Compound	Symmetry	measured	Theory	Result
Sr3Mn2TaO9	P-3m1	-	r2SCAN+U	shear modulus 109 GPa; Young's modulus E 270 GPa; transverse contraction ratio 0.24; calculated density 6.45 g/cm^3; bulk modulus B 175 GPa; universal anisotropy index A^U 0.00
arsenic(III) sulfide	P31	As2S3 (amorphous): shear modulus 6 GPa; As2S3 (amorphous, glass): Young's modulus 16 GPa	r2SCAN+rVV10	shear modulus 8 GPa; Young's modulus E 20 GPa
Y2Rh4AlGe3	P-4m2	-	r²SCAN	shear modulus 34.1 GPa; Young's modulus E 95.2 GPa; transverse contraction ratio 0.39; calculated density 7.93 g/cm^3; bulk modulus B 151 GPa; universal anisotropy index A^U 1.0
Mg2AlF7	P-1	-	r²SCAN	shear modulus 49 GPa; Young's modulus E 123 GPa
Ni7InP2	I4/mmm	-	r²SCAN	shear modulus 73.3 GPa; Young's modulus E 195 GPa; transverse contraction ratio 0.33; calculated density 8.12 g/cm^3; bulk modulus B 190 GPa; universal anisotropy index A^U 0.05
AgCuCdSiSe4	I-4	-	r²SCAN	shear modulus 20 GPa; Young's modulus E 53 GPa
ScMnB4	Pbam	-	r²SCAN	shear modulus 204 GPa; Young's modulus E 468 GPa; transverse contraction ratio 0.14; calculated density 4.51 g/cm^3; bulk modulus B 216 GPa; universal anisotropy index A^U 0.12
C11H9ClN2	P-1	-	r2SCAN+rVV10	shear modulus 5.8 GPa; Young's modulus E 15.2 GPa; transverse contraction ratio 0.30; calculated density 1.51 g/cm^3; bulk modulus B 11.6 GPa; universal anisotropy index A^U 2.1
Ni2ZrGe	P63/mmc	-	r²SCAN	shear modulus 85.4 GPa; Young's modulus E 221 GPa; transverse contraction ratio 0.29; calculated density 8.20 g/cm^3; bulk modulus B 175 GPa; universal anisotropy index A^U 0.03
Ba2MgZn2	C2/c	-	r²SCAN	shear modulus 7.4 GPa; Young's modulus E 19.9 GPa; transverse contraction ratio 0.35; calculated density 4.38 g/cm^3; bulk modulus B 22.0 GPa; universal anisotropy index A^U 0.63
PbTiO3	P21/m	PbTiO3 (P4mm): Young's modulus 81 GPa (298 K), density 7.9 g/cm³ (single crystal); PbTiO3 (phase not stated): Poisson's ratio 0.2 (approximate, ceramic with PbTiO3 main phase); PbTiO3 (tetragonal perovskite, P4mm): bulk modulus 82.4 GPa (298 K, Birch-Murnaghan fit with K0' fixed at 4, high-pressure X-ray diffraction)	r²SCAN	shear modulus 34.4 GPa; Young's modulus E 84.9 GPa; transverse contraction ratio 0.23; calculated density 6.59 g/cm^3; bulk modulus B 43.9 GPa; universal anisotropy index A^U 2.6
2H β-gallium selenide	-	density 5.03 g/cm³ (hexagonal); GaSe (P-6m2): bulk modulus 28.6 GPa (the Reuss average, which is a lower bound, from measured elastic constants)	r2SCAN+rVV10	shear modulus 19.9 GPa; Young's modulus E 49.3 GPa; transverse contraction ratio 0.24; calculated density 5.02 g/cm^3; bulk modulus B 26.8 GPa; universal anisotropy index A^U 3.3
Ca3Ni7Zn2	R-3m	-	r²SCAN	shear modulus 46.9 GPa; Young's modulus E 123 GPa; transverse contraction ratio 0.31; calculated density 6.20 g/cm^3; bulk modulus B 107 GPa; universal anisotropy index A^U 0.21
LaYMn4Si4	P4/mmm	-	r²SCAN	shear modulus 68.6 GPa; Young's modulus E 164 GPa; transverse contraction ratio 0.19; calculated density 5.26 g/cm^3; bulk modulus B 88.6 GPa; universal anisotropy index A^U 0.05
CsMoO2F3	Imma	CsMoO2F3 (phase not stated): density 4.21 g/cm³ (X-ray density, powder X-ray diffraction)	r²SCAN	shear modulus 9.5 GPa; Young's modulus E 25.2 GPa; transverse contraction ratio 0.32; calculated density 4.11 g/cm^3; bulk modulus B 22.5 GPa; universal anisotropy index A^U 2.1
Mg2Pd3Al	P-3m1	-	r²SCAN	shear modulus 40.2 GPa; Young's modulus E 109 GPa; transverse contraction ratio 0.35; calculated density 7.24 g/cm^3; bulk modulus B 124 GPa; universal anisotropy index A^U 2.8